Calculated properties

Compound, Symmetry, Case, Theory, Remark, Result, experimental value
Ti2TaMoC3, P1, -, BEEF-vdW, doubtful: it includes the strain energy of another functional's geometry, energy measured from that of the P-1 ordering with an unlike-pair fraction of 80% -4.975 meV atom⁻¹, -
double perovskite strontium aluminum tantalate, Fm-3m, -, DFT (r2SCAN), -, unit-cell edge length a 7.794 Å; density 6.721 g/cm³; mean nearest-neighbour distance 2.089 Å; min. Sr–1NN distance 2.756 Å; longest Sr–X distance (X = first-shell neighbor) 2.756 Å, a = 7.795 Å (polycrystal)
amorphous Si19.2Al18.5O54.9N7.5, -, -, r2SCAN+rVV10, a learned potential made the glass; this method failed its lab check; its conductivities tend to be low, κAF(100 K) 0.467 W/mK; κAF(150 K) 0.702 W/mK; κAF(200 K) 0.874 W/mK; κAF(250 K) 1.00 W/mK; κAF(400 K) 1.22 W/mK; κAF(500 K) 1.30 W/mK, -
Sr11AlSb9, Iba2, -, r2SCAN+rVV10, -, E_form -1.2 eV per atom, -
aurous cyanide, P6mm, at 300 kelvin, r2SCAN+rVV10, -, lattice thermal conductivity κL of an individual 100 nm crystallite along the a axis 0.93 W/mK; phonon thermal conductivity in the b direction inside one 100 nm grain 0.93 W/mK; lattice thermal conductivity along the c axis within a single 100 nm grain 41 W/mK, -
amorphous GaGeSbS (atomic ratio Ga:Ge:Sb:S = 13:25:32:30), -, -, r2SCAN with HSE06's shift, a learned potential made the glass, n(1550 nm) 4.330, -
Ca2SnS3, P-3m1, -, DFT (r2SCAN), -, directional harmonic mean hole mass ⟨1/mh*⟩⁻¹ 0.463 m₀, -
NiB (010) (Cmcm) contact on As2O5 (100) (P212121), -, -, r2SCAN+rVV10 with HSE06 band edges, this method failed a lab check: a barrier's change between two metals on one substrate, Ec − EF at the interface 0.41 eV; EF − Ev at the interface 3.38 eV, -
La4Bi2S9, Pnma, "Bi on S's site, site 4c at 0.44 0.25 0.21", r2SCAN+rVV10 with HSE06 band edges, further charges may be stable, E(+/3+) - E_VBM 0.62 eV; E_CBM - E(+/3+) 1.09 eV; E(-/+) - E_VBM 1.09 eV; E_CBM - E(-/+) 0.62 eV, -
NaYSe2, Pmmn, -, "PBEsol, at the ground state's structure", -, estimated energy separation from the Ce³⁺ 5d state to the conduction band minimum 0.28 eV, -
PbZn4Te5, I4/mmm, -, DFT-PBEsol, -, E_form -0.1 eV per atom, -
chalcopyrite CdGeAs2, I-42d, -, r2SCAN+rVV10, -, specific heat capacity at room temperature 0.282 J g⁻¹ K⁻¹, -
NiTiS2, Pnma, -, DFT (r2SCAN), -, net spin moment 0.0 μB per atom, -
amorphous Nb25.3Si3.8O70.9, -, -, r2SCAN+rVV10, a learned potential made the glass; the cells have voids, longitudinal acoustic (LA) sound velocity vLA 4.30 km/s; S-wave velocity 2.46 km/s, -
β-HfMo2O8, C2/c, "(11-1) surface, ending in 2 O over O, from the bulk band edges", DFT (r2SCAN), -, E_vac − E_VBM 8.6 eV, -
La2RhPt7P, Amm2, -, DFT (r2SCAN), -, stiffness matrix element C44 52.0 GPa; stiffness matrix element C55 70.6 GPa; stiffness matrix element C66 73.5 GPa, -
BaIr2Sn2, Cmme, "Ni at the Ir position (4-fold site), 1 of 12 replaced", DFT (LDA), -, DOS within ~0.4 eV of EF 0.658 states/eV per atom, -
TaPd2Pt5, I4/mmm, -, DFT (r2SCAN), -, NN Pt–Pt separation 2.75 Å; nearest-neighbour bond length d(Ta–Pt) 2.75 Å; nearest-neighbour bond length d(Pd–Pt) 2.79 Å, -
MgCdSe2, P-4m2, "Mg vacancy, growth conditions giving the lowest defect formation energy", r2SCAN+rVV10 with HSE06 band edges, -, defect formation energy at the valence band maximum (q = +4) 2.11 eV; defect formation energy at the valence band maximum (q = +3) 1.49 eV; defect formation energy at the valence band maximum (q = +2) 1.31 eV; defect formation energy at the valence band maximum (q = 0) 2.64 eV; defect formation energy at the valence band maximum (q = -1) 3.04 eV; defect formation energy at the valence band maximum (q = -2) 4.58 eV, -
MgRh14Ir, P4/mmm, -, DFT (r2SCAN), -, Rh 4d partial density of states at the Fermi level per eV per Rh atom 1.08; Ir 5d partial density of states at the Fermi level per eV per Ir atom 0.90, -
YbPd2Si2, I4/mmm, -, DFT (r2SCAN), -, unit-cell edge length a 4.186 Å; cell length c 9.751 Å, "a = 4.093, c = 9.872 Å (tetragonal ThCr2Si2-type, ceramic)"
Hf4PdC3, R-3m, -, DFT (r2SCAN), "metallic, and in good metals electrons carry most of the heat", Pugh's ductility index (B/G) 1.90; longitudinal sound velocity vL 5.21 km/s; transverse sound velocity 2.90 km/s; average acoustic velocity 3.23 km/s; Debye temp. 398 K; minimal lattice thermal conductivity (k_min) 1.0 W/mK, -
CrAg3Se4, P-43m, -, hybrid DFT (HSE06), doubtful: the cell isn't fully relaxed, E_form -0.2 eV per atom, -
scheelite-type SrZnF4, -, at 300 kelvin, DFT (r2SCAN), -, phonon thermal conductivity (κph) 1.9 W/mK; isotopically pure lattice thermal conductivity 1.9 W/mK; phonon thermal conductivity for a grain size of 100 nm 1.6 W/mK; lattice contribution to the thermal diffusivity 0.74 mm²/s; ρc_v 2.54 MJ/(m³ K); anharmonic phonon linewidth as a percentage of phonon frequency (weighted by heat capacity) 5.4, -